DFT results

A sheet of Zr2S3Se (Pmn21) (4 layers) was studied in mBEEF (remark: doubtful), where its surface ionization energy equals 6.69 eV. Experimentally, ZrS1.5Se0.5 (alloy, P-3m1) has a surface ionisation energy of 6.74 eV ((001) face, photoemission threshold).
Within r2SCAN+rVV10, the fcc In(100) surface is found to have an E_vac − EF of 4.05 eV. When In (tetragonal, In type, I4/mmm) is measured, the work function is 4.08 eV.
Within r2SCAN+D4, rhombohedral Sb2Se3 (R-3m, #166) is found to have an enthalpy of formation of -0.27 eV/atom. When Sb2Se3 (orthorhombic, Pnma) is measured, the formation enthalpy is -127.6 kJ/mol (298 K).
Within r2SCAN+rVV10, Rb2Cu2NpTe4 (C2/m) is found to have a conduction-band effective mass of 2.90 m0.
The C_N defect in SrWON2 (P1, #1) (at (1.0, 0.03, 0.5), Wyckoff 1a) was studied in r2SCAN with HSE06 band edges, where its (0/-1) acceptor level above the valence band equals 0.70 eV and its (0/-1) acceptor level below the conduction band equals 0.71 eV.
Electrons in NbVO5 (niobium vanadium oxide) (P4/nmm, #129) was studied in r2SCAN + spin-orbit coupling, where its thermopower at 900 K for a doping level of 1e+18 cm⁻³ equals -707 μV/K, its thermopower at 900 K for a doping level of 1e+19 cm⁻³ equals -508 μV/K, its thermopower at 900 K for a doping level of 1e+20 cm⁻³ equals -311 μV/K and its thermopower at 900 K for a doping level of 1e+21 cm⁻³ equals -120 μV/K.
CsNdP4O12 (P21, #4) was studied in DFT-r2SCAN, where its splitting of the top two valence bands equals 0.00 eV.
Within DFT-r2SCAN, CuMg(SeO4)2 (P21/c, #14) is found to have a minimum selenium–oxygen bond distance d_min of 1.63 angstrom, a minimum copper–oxygen bond distance d_min of 1.90 angstrom and a minimum magnesium–oxygen bond distance d_min of 2.02 angstrom.
Within DFT-r2SCAN, pseudo-orthorhombic CaAl2Si2O8 is found to have an enthalpy of formation of -3.24 eV/atom. When CaAl2Si2O8 (anorthite, P-1) is measured, the formation enthalpy is -4228.7 kJ/mol (298 K, from the elements, adjusted for consistency with phase equilibria).
Within DFT-r2SCAN, the Ba3B2N4(011) surface (P212121, #19) (terminated by a half layer of Ba2N2 over Ba) is found to have a Δz of surface N (positive away from the slab center) of -0.14 angstrom and a Δz of surface Ba (positive away from the slab center) of -0.19 angstrom.
Within DFT-HSE06, the (110) surface of Ba3P2 (barium phosphide) (Ia-3, #206) (terminated by P over 2 Ba, from the bulk band edges) is found to have an E_vac − E_CBM of 1.66 eV.
Within DFT-r2SCAN, ScZnGa (P63mc) is found to have a ħω_p (intraband, unscreened) of 2.47 eV, a minimum Drude plasma frequency over polarization directions of 1.64 eV, a lowest plasmon frequency of 14.19 eV, a localized surface plasmon resonance quality factor −ε1/ε2 at 633 nm of 0.19, a total solar absorptance of an opaque surface of 45 % and a T_vis of a 10 nm film of 27 %.
Zr6NbC7 (R-3m) was studied in HSE12, where its average DOS within approximately ±0.4 eV of the Fermi level equals 0.142 states/eV per atom.
Within DFT-r2SCAN, intermetallic TiPdCuAl (F-43m, #216) is found to have a plasma frequency of 3.32 eV, a √⟨v_F²⟩ of 3.62 ×10⁵ m/s and a figure of merit ρ0λ of 16.9 ×10⁻¹⁶ Ω m².
Lu2N (R-3m) was studied in mBEEF, where its enthalpy of formation equals -1.17 eV/atom.
BaCaSi (barium calcium silicide) (Pnma, #62) was studied in DFT-HSE06, where its theoretical Eg equals 0.66 eV.
KFeCl3 (potassium iron chloride) (Pnma, #62) was studied in r2SCAN+U, where its average QTAIM atomic volume of K equals 20.4 Å^3, its average QTAIM atomic volume of Fe equals 11.3 Å^3 and its average QTAIM atomic volume of Cl equals 29.3 Å^3.
NbY deposited on hafnium oxide was studied in r2SCAN with HSE06 band edges (remark: a learned potential made the glass; doubtful), where its p-SBH equals 4.58 eV.
Sc2AuGa (P4/mmm) was studied in DFT-r2SCAN, where its real part of the dielectric constant at a wavelength of 633 nm equals -2.6 and its imaginary part of the relative permittivity at 633 nm equals 17.
intermetallic BaIn6Al2 (P4/mmm, #123) was studied in DFT-HSE06, where its average DOS within approximately ±0.4 eV of the Fermi level equals 0.447 states/eV per atom.
LaAlS3 (Pna21) was studied in DFT-r2SCAN, where its enthalpy of formation equals -1.92 eV/atom.
Within PBEsol+D3(BJ), In6P2As3Sb (Pmm2, #25) (remark: doubtful: it includes the strain energy of another functional's geometry) is found to have an enthalpy of formation of -0.10 eV/atom.
NaClF2 (P63/mmc, #194) was studied in DFT-PBEsol, where its theoretical Eg equals 2.39 eV.
Within DFT-r2SCAN, Sc6P3TeS2 (C2/m) is found to have a plasma frequency of 3.69 eV, a √⟨v_F²⟩ of 5.17 ×10⁵ m/s, a figure of merit ρ0λ of 19.8 ×10⁻¹⁶ Ω m², a min. plasma freq. of 2.90 eV, a highest plasma frequency ωp in any direction of 4.23 eV and an electrical resistivity times electron mean free path (ρ·λ) for transport along the best axis of 16.3 ×10⁻¹⁶ Ω m².